First-principles data

## LiAu2F8 (C2/m, No. 12)
HSE06 hybrid DFT results
calculated E_g (direct): 1.01 eV
calculated fundamental gap including spin–orbit effects: 0.97 eV

## Gd3Ni6Al2 (Im-3m)
r2SCAN meta-GGA results
interband ε_2 at 3 eV: 11
interband ε_2 at 5 eV: 6.1

## MgIn2Te4 (I-4), at 600 K
r²SCAN+rVV10 results
cubic anharmonic force as a percentage of the harmonic force at classical thermal displacements: 29
percentage contribution of four-phonon processes to the scattering of heat-carrying phonons: 19
percentage of lattice thermal conductivity from wave-like tunnelling: 5

## RbScPo2 (R-3m, No. 166)
HSE06 hybrid DFT results
calculated E_g (direct): 1.89 eV
calculated fundamental gap including spin–orbit effects: 0.50 eV
D_calc: 6.18 g cm⁻³
ΔE vs. competing phases: -40 meV atom⁻¹

## CdBeSe2 (Pna2_1, No. 33), Cd_Se center, Wyck. 4a, frac. coords. 0.05 0.6 0.66
r²SCAN with HSE06 band edges results
number of unpaired spins in charge state +2: 0.00
number of unpaired spins in charge state +1: 1
number of unpaired spins in charge state 0: 0.00
number of unpaired spins in charge state -1: 1

## Sc3Fe4Ge2Si2 (Immm, No. 71)
r2SCAN meta-GGA results
maximum integrated spin magnetization within an atomic sphere: 2.43 μ_B
energy of the lowest competing magnetic order relative to the lowest altermagnetic order: -127 meV per magnetic atom

## Cs2MoF6 (P-3m1, No. 164)
DFT (PBEsol) results
volume per atom: 18.6 A^3/atom

## BaMgO2 (P3_121, No. 152)
mBEEF results
volume per atom: 17.0 A^3/atom

## BaSrAu3Al4As (Pmm2, No. 25), 1:1 superlattice
HSE06 hybrid DFT results
average DOS within approximately ±0.4 eV of the Fermi level: 0.395 states/eV per atom

## η-AuSn4 (Ccce, No. 68), dilute solid solution of cobalt
r2SCAN meta-GGA results
remark: it replaces Au
enthalpy of solution at saturation: 0.00 eV
ΔV on adding the solute: -15.1 Å³ per solute atom

## C9H21O4P (P63)
r²SCAN+rVV10 results
volume per atom: 7.9 A^3/atom

## IrN2 (P21/c), electrons
r²SCAN + SOC results
remark: The undoped crystal's own electrons and holes change the coefficient by 10 μV/K or more up to 10¹⁹ per cm³ at 600 K and up to 10²⁰ at 900 K, and the second set's often at heavier doping and lower temperature too. Those values, of which some even have their sign reversed, hang on the gap, and on giving electrons and holes the same relaxation time. r2SCAN usually makes a gap too narrow. HSE06 gives these bands a gap of 1.10 eV
S at carrier concentration 1e+18 cm⁻³ and T = 600 K: 175 μV K⁻¹
S at carrier concentration 1e+19 cm⁻³ and T = 600 K: -369 μV K⁻¹
S at carrier concentration 1e+20 cm⁻³ and T = 600 K: -358 μV K⁻¹
S at carrier concentration 1e+21 cm⁻³ and T = 600 K: -175 μV K⁻¹

## KNaNbCl2Br4 (Cm, No. 8), 1:1 superlattice
SevenNet-0 (machine-learned potential) results
volume per atom: 32.4 A^3/atom

## TiMg2 (P6/mmm, No. 191)
DFT (PBEsol) results
θ_D from elastic constants: 419.9 K

## SrAg2F4 (I4/mmm)
r2SCAN meta-GGA results
D_calc: 6.16 g cm⁻³
ΔE vs. competing phases: 20 meV atom⁻¹
cohesive energy E_c: 4.03 eV/atom

## Sr2CuNpO6 (C2/m, No. 12)
r2SCAN meta-GGA results
convex hull distance ΔE_hull: 31 meV atom⁻¹
cohesive energy E_c: 5.64 eV/atom
D_calc: 6.89 g cm⁻³
formation energy with SOC: -2.779 eV/atom

## Mg12RhZn6 (R-3, No. 148)
r2SCAN meta-GGA results
plasma energy ħω_p: 4.38 eV
Fermi-surface rms average of v_F: 6.68 ×10⁵ m/s
λ × ρ_0: 18.6 ×10⁻¹⁶ Ω m²
smallest principal plasma frequency: 4.01 eV
maximum plasma frequency: 5.04 eV
best-axis ρλ: 14.8 ×10⁻¹⁶ Ω m²

## Ir5In2Sn5 (I4mm, No. 107), neutral V_Sn center (site 1 of 2), supercell size: 36 atoms, reference: pure elements
HSE06 hybrid DFT results
remark: doubtful: it includes the strain energy of another functional's geometry
energy of formation: 3.43 eV

## ScTiNiSi2 (C2/m, No. 12)
r2SCAN meta-GGA results
K_0: 146 GPa

## PtSiP (Pbca, No. 61)
r2SCAN meta-GGA results
energy offset between the first and second valence bands: 0.69 eV

## Ba2ZnN2 (I4/mmm, No. 139), V_Ba center
r²SCAN with HSE06 band edges results
remark: further charges may be stable
ZPL position for hole capture by a center of charge +1: 1.07 eV
reorganisation energy λ for hole capture by a centre of charge +1: 0.37 eV
mean energy of the phonons coupled to hole capture by a centre of charge +1: 73 meV
lower bound on the HR factor for hole capture at charge +1: 5.1
classical NMP hole-capture barrier (initial charge state +1): 0.32 eV
free-to-bound emission peak (radiative hole capture, initial q = +1): 0.69 eV

## rhombohedral lanthanum aluminum oxide
r²SCAN, with faces that a learned potential relaxed and DFT didn't results
5 nm particle formation energy from slabs optimized with a machine learning potential rather than DFT: -3.463 eV/atom

## K3NaOs2O8 (P-3m1)
r2SCAN meta-GGA results
Os spin moment magnitude (with SOC): 0.64 μ_B
O spin moment magnitude (with SOC): 0.17 μ_B

## PdSe2 (palladium diselenide) (Pa-3, No. 205), external pressure of 10 GPa
r2SCAN meta-GGA results
volume per atom: 18.5 A^3/atom
measured: PdSe2 (Pbca) at ambient pressure: volume = 21.20 Å³/atom (diffraction)